First-principles data

- monoclinic CuNiF5 (C2, #5): r2SCAN+U mass per unit volume 4.73 g cm⁻³
- tetragonal bismuth oxytelluride (Bi2O2Te) (I4/mmm, #139): rev-vdW-DF2 mass per unit volume 9.38 g cm⁻³, energy above the lowest-energy combination of other phases -33 meV/atom, DOS at the Fermi level 0.04 per eV per atom
- LiCa3SnSb (Pmc21): r2SCAN meta-GGA mass per unit volume 3.55 g cm⁻³, energy above the lowest-energy combination of other phases 45 meV/atom, cohesive energy 3.17 eV/atom
- monoclinic GeSi2N4 (P21/m, #11), under biaxial strain of +1% in the (100) plane, other dimensions fixed: PBE0@PBE computed minimum direct band gap 5.664 eV
- triclinic Sr3Ca2SnS6 (P1, #1): HSE06 hybrid DFT computed E_gap 2.47 eV
- trigonal indium selenide iodide (InSeI) (P3m1, #156): HSE06 with spin-orbit coupling computed E_gap 0.69 eV
- Sc3Al2N4 (R-3m): r2SCAN meta-GGA mass per unit volume 3.86 g cm⁻³, energy above the lowest-energy combination of other phases 144 meV/atom, cohesive energy 5.96 eV/atom, DOS at the Fermi level 0.15 per eV per atom
- Rb5TeCl3 (R3m): r2SCAN meta-GGA net magnetization 0.00 μB per atom
- tetragonal Ba2TiSnO6 (P4/mmm, #123), biaxially strained by +1.5% in the (001) plane: MACE-MPA-0+D3(BJ) (machine-learned potential) strain energy 5.492 meV/atom, mean in-plane stress (negative in compression) 4.170 GPa
- hexagonal Zr2CN (P-6m2, #187): r2SCAN meta-GGA E_form -1.37 eV/atom
- Ba–S in Al6Ga30N36: HSE06 with charge correction, and PBE+U band edges corrected to HSE06 trap energy measured from the top of the valence band 1.245 eV, photoluminescence energy 1.75 eV
- rock-salt NbC (Fm-3m): DFT (PBEsol) volume 11.0 Å³/atom; vs experiment: volume 11.16 Å³/atom (diffraction)